Crystal; Space group; Method; Remark; Result; measured
UO2(HSO4)2; P21/c; DFT-HSE06; -; "calculated direct band gap 4.86 eV; calculated band-gap energy (incl. SOC) 4.50 eV; calculated minimum direct band gap with spin-orbit coupling 4.50 eV"; -
Ba5P4; Pnma, #62; DFT-HSE06; -; "calculated direct band gap 1.72 eV; calculated band-gap energy (incl. SOC) 1.56 eV"; -
barium cerate; Imma, #74; DFT-HSE06; -; "calculated direct band gap 4.12 eV; calculated band-gap energy (incl. SOC) 3.84 eV; calculated minimum direct band gap with spin-orbit coupling 3.84 eV"; BaCeO3 (Pnma): band gap = 4.1 eV (optical absorption), optical gap = 4.1 eV (at an unstated temperature, by optical absorption spectroscopy)
Rb2EuC2O6; R-3m, #166; DFT-r2SCAN; -; calculated direct band gap 0.68 eV; -
PaNd2Rb2Se6; C2/m, #12; DFT-HSE06; 4f levels left out; calculated direct band gap 2.04 eV; -
Al2SeO6; Pnnm, #58; DFT-HSE06; -; "calculated direct band gap 5.08 eV; calculated band-gap energy (incl. SOC) 5.09 eV; ρ_calc 4.51 g cm⁻³; ΔE vs. competing phases 53 meV per atom"; -
lanthanum dioxymonocyanamide; P-3m1, #164; GW (G0W0@r²SCAN); -; "calculated direct band gap 5.73 eV; Z factor at the valence band edge 0.78; quasiparticle weight at the conduction band minimum 0.85; calculated band-gap energy (incl. SOC) 5.70 eV; calculated minimum direct band gap with spin-orbit coupling 5.70 eV"; -
TbNaP2S6; P-1, #2; DFT-HSE06; 4f levels left out; calculated direct band gap 3.61 eV; -
Ba4ZrAs4; P42/nmc; r²SCAN+rVV10; -; calculated direct band gap 1.14 eV; -
NaPbF3; Pna21; DFT-r2SCAN; -; calculated direct band gap 5.11 eV; -
FeSrGe; P4/nmm, #129; DFT-HSE06; -; calculated direct band gap 0.41 eV; -
CdBaCl4; P4/nbm, #125; r²SCAN+rVV10; -; calculated direct band gap 4.60 eV; -